At the r2SCAN+rVV10 level, BaNi$_3$P$_2$ (C2/m) shows a density of states within about 0.4 eV of the Fermi level of 0.637 states/eV per atom. At the HSE06 level, Ba$_4$Pb$_4$Ti$_3$Nb$_4$O$_{24}$ (Cm) shows a calculated least direct gap of 4.01 eV, a calculated band gap with spin-orbit coupling of 3.71 eV, a density of 7.13 g/cm³ and an energy above competing phases of 18 meV/atom. At the HSE06+D3 level, C$_4$H$_{20}$B$_4$Cl$_2$N$_2$O$_6$ (P$\bar{1}$) shows a calculated band gap of 5.42 eV. At the r2SCAN level, PaSc$_2$Os$_3$ (P$\bar{3}$m1) shows a colour CIELAB (L*) of 78, a colour CIELAB (a*) of -1, a colour CIELAB (b*) of 0.00 and a colour CIELAB (C*) of 1. At the r2SCAN with HSE06's shift level, amorphous Ge26As19Sn5Te50 (remark: a learned potential made the glass) shows a refractive index at 1550 nm of 4.487. At the r2SCAN level, a (1 1 0)-oriented surface of Y$_4$Fe$_3$B$_6$ (C2/m) (terminated by a half layer of B over Y, Y, 2 B and Fe) shows a surface energy of 1.92 J/m². At the r2SCAN level, Ba$_3$CaSi$_2$ (Ibam) (for T = 300 K) shows a median free path (heat carriers) of 8.7 nm, a median speed (heat carriers) of 1.5 km/s and a median lifetime (heat carriers) of 6.9 ps. According to HSE06, cadmium metaniobate (C2/m) (remark: without LO-TO splitting) has a top optical phonon of 877 cm⁻¹. At the r2SCAN with HSE06 band edges level, an In-on-Ge substitution in NbRhGe (F$\bar{4}$3m) (defect formation energy minimized over growth conditions) shows a formation energy with Fermi level at valence band top (charge 0) of 1.54 eV and a formation energy with Fermi level at valence band top (charge -1) of 1.55 eV. According to r2SCAN+rVV10, Ba$_6$AgP$_2$ (P$\bar{3}$1m) has an electrons per atom (filled shells, Ba 5p) of 6.0, a band centre from the Fermi level (filled shells, Ba 5p) of -14.29 eV, an electrons per atom (filled shells, Ag 4d) of 9.9, a band centre from the Fermi level (filled shells, Ag 4d) of -4.76 eV, an electrons per atom (filled shells, P 3p) of 5.0 and a band centre from the Fermi level (filled shells, P 3p) of -1.93 eV. When CaSnO3 (Pnma) is measured, the band gap is 4.6 eV (powder, diffuse reflectance). According to DD-RSH-CAM with spin-orbit coupling, calcium stannate (Pnma) has a calculated band gap of 5.49 eV. At the r2SCAN level, Pb5Zr4TiO15 (Cm) shows an elastic constant (C44) of 66.3 GPa, an elastic constant (C55) of 67.2 GPa, an elastic constant (C66) of 35.9 GPa, an elastic constant (C15) of 4.5 GPa, an elastic constant (C25) of 10.1 GPa and an elastic constant (C35) of 19.3 GPa.